{"compound": "ilmenite-type GeMgO3", "space_group": "R-3, no. 148", "system": "external pressure of 8 GPa", "method": "DFT (LDA)", "direction-averaged hole mass mh (harmonic mean) [m_0]": 1.929}
{"compound": "triclinic Ac4Lu3O12Y", "space_group": "P-1, no. 2", "method": "DFT-r2SCAN", "ε∞ (r2SCAN)": 4.21}
{"compound": "monoclinic LiO3Sb", "space_group": "C2/m, no. 12", "method": "DFT-r2SCAN", "ΔEf [eV per atom]": -1.84}
{"compound": "trigonal ordered In0.5Ga0.5N", "space_group": "P3m1, no. 156", "system": "(0001) plane strained biaxially by -1%", "expt.": "In0.5Ga0.5N (alloy, wurtzite, P63mc): band gap 1.75 eV (film, 295 K, optical absorption)", "method": "HSE06@PBE", "calculated Eg [eV]": 1.37}
{"compound": "monoclinic Cs3F7Pb2", "space_group": "C2/c, no. 15", "method": "DFT-r2SCAN", "calculated Eg [eV]": 4.02}
{"compound": "monoclinic As2AuCuNa4", "space_group": "C2/m, no. 12", "method": "DFT-r2SCAN", "magnetic moment [Bohr magnetons per atom]": 0.00}
{"compound": "BeNiO3", "space_group": "R3m", "method": "DFT-HSE06", "calculated Eg [eV]": 1.56}
{"compound": "Ti2SnO6", "space_group": "P21/c", "method": "DFT-r2SCAN", "ΔEf [eV per atom]": -2.81}
{"compound": "tetragonal OsV6W", "space_group": "P4/mmm, no. 123", "method": "DFT-r2SCAN", "bulk modulus K [GPa]": 241}
{"compound": "orthorhombic As4CdP8PbSb2", "space_group": "Pnma, no. 62", "method": "DFT-r2SCAN", "magnetic moment [Bohr magnetons per atom]": 0.00}
{"compound": "Ge2TeSe", "space_group": "R3m", "system": "temperature: 600, bands: hse06, carriers: holes, doping: 19", "method": "AMSET without the carriers' screening of phonons (r2SCAN's bands fitted to HSE06's, with spin-orbit coupling)", "Fröhlich scattering rate for holes in the pristine material at 600 K [per ps]": 48.5, "thermoelectric power from AMSET for 10¹⁹ holes/cm³ at 600 K [μV K⁻¹]": 360}
{"compound": "TaWMo2", "space_group": "Fm-3m", "method": "DFT-PBEsol", "calculated Eg [eV]": 0.00}